{"compound": "rock-salt strontium telluride", "method": "GW (G0W0@PBE)", "calculated bandgap [eV]": 2.7, "expt.": "smallest direct gap 3.6 eV (optical spectroscopy)"}
{"compound": "Hg2BOF3", "space_group": "Pm", "method": "r2SCAN+rVV10", "average volume per atom [Å³/atom]": 17}
{"compound": "Cs3MgBr4Cl", "space_group": "I4/mcm", "method": "r2SCAN meta-GGA", "density [g cm⁻³]": 3.65, "E_compound − E_competing phases [meV per atom]": 26, "cohesive energy of the solid [eV/atom]": 3.16}
{"compound": "fluorite-type AuGa2", "system": "pressurized to 2.5 GPa", "method": "WC", "density of states within about 0.2 eV of the Fermi energy [states/eV per atom]": 0.299, "average vF [10⁵ m/s]": 11.30}
{"compound": "NaTaN2", "space_group": "R-3m", "system": "-2.4% biaxial strain in the (11-20) plane, other dimensions held", "method": "rev-vdW-DF2", "remark": "doubtful", "electron effective mass m* [m_0]": 0.58}
{"compound": "Al2SnSe4", "space_group": "C2", "method": "vdW-DF-cx", "density [g cm⁻³]": 4.42, "E_compound − E_competing phases [meV per atom]": 90}
{"compound": "SrP", "space_group": "P-62m", "method": "r2SCAN meta-GGA", "average volume per atom [Å³/atom]": 28, "expt.": "volume 28.14 Å³/atom (diffraction)"}
{"compound": "Cs2Pt3Te2Se2", "space_group": "R3m", "method": "DFT (PBE)", "average volume per atom [Å³/atom]": 36}
{"compound": "KSe", "space_group": "P-62m", "system": "on the lattice of KTe", "method": "DFT (PBEsol)", "remark": "doubtful", "low-frequency dielectric constant": 10}
{"compound": "KPrS2", "space_group": "R-3m", "method": "HSE06 hybrid DFT", "remark": "4f levels left out", "calculated minimum direct band gap [eV]": 3.57}
{"compound": "KAsS2", "space_group": "R-3m", "method": "WC", "remark": "doubtful: it includes the strain energy of another functional's geometry", "formation energy per atom [eV/atom]": -0.6}
{"compound": "Na2ZnSe2", "space_group": "Ibam", "method": "r2SCAN+rVV10, with polar phonons by Feynman's polaron", "electron large-polaron effective mass [m_0]": 0.261}
{"compound": "HfNbSi2", "space_group": "R-3m", "method": "r2SCAN meta-GGA", "formation energy per atom [eV/atom]": -0.4}
{"compound": "NaPS3", "space_group": "R3c", "method": "HSE06 hybrid DFT", "calculated bandgap [eV]": 2.8}
{"compound": "zinc-blende AlAs", "space_group": "F-43m", "system": "+1% biaxial strain in the (111) plane", "method": "DFT (PBEsol)", "harmonic mean of the directional hole effective masses [m_0]": 0.226, "energy relative to the unstrained structure [meV per atom]": 2.168, "average in-plane stress (tensile positive) [GPa]": 1.534}
{"compound": "CsFeF3", "space_group": "C2/m", "method": "r2SCAN+U", "average volume per atom [Å³/atom]": 17, "expt.": "CsFeF3 (P63/mmc): volume 16.31 Å³/atom (diffraction)"}
{"compound": "CdCN2 (cadmium cyanamide)", "space_group": "R-3m", "method": "DFT-LDA", "electron effective mass m* [m_0]": 0.68}
{"compound": "antifluorite lithium telluride", "system": "[111] axis strained uniaxially by -1.2%", "method": "LDA (VWN)", "electron effective mass m* [m_0]": 0.35}
{"compound": "BaV2O6 (barium metavanadate)", "space_group": "Fd-3m", "method": "r2SCAN meta-GGA", "density [g cm⁻³]": 4.79, "E_compound − E_competing phases [meV per atom]": 202, "cohesive energy of the solid [eV/atom]": 5.80}
{"compound": "Y2MgGa2", "space_group": "P4/mbm", "method": "r2SCAN meta-GGA", "density [g cm⁻³]": 4.86, "E_compound − E_competing phases [meV per atom]": 18, "cohesive energy of the solid [eV/atom]": 3.76, "DOS at the Fermi level [per eV per atom]": 0.58}
{"compound": "TaB3", "space_group": "C2/m", "method": "r2SCAN meta-GGA", "density [g cm⁻³]": 10.35, "E_compound − E_competing phases [meV per atom]": 130, "cohesive energy of the solid [eV/atom]": 7.11, "DOS at the Fermi level [per eV per atom]": 0.19}
{"compound": "elpasolite Cs2NaBiF6", "method": "PBE0", "average volume per atom [Å³/atom]": 20, "expt.": "volume 19.40 Å³/atom (diffraction)"}
{"compound": "NaInF2", "space_group": "R-3m", "method": "SevenNet-l3i5 (machine-learned potential)", "frequency of the lowest Γ-point optical mode (negative values denote imaginary frequencies) [1/cm]": -46.20}
{"compound": "vacancy-ordered double perovskite cesium platinum iodide", "method": "HSEsol", "formation energy per atom [eV/atom]": -1.0}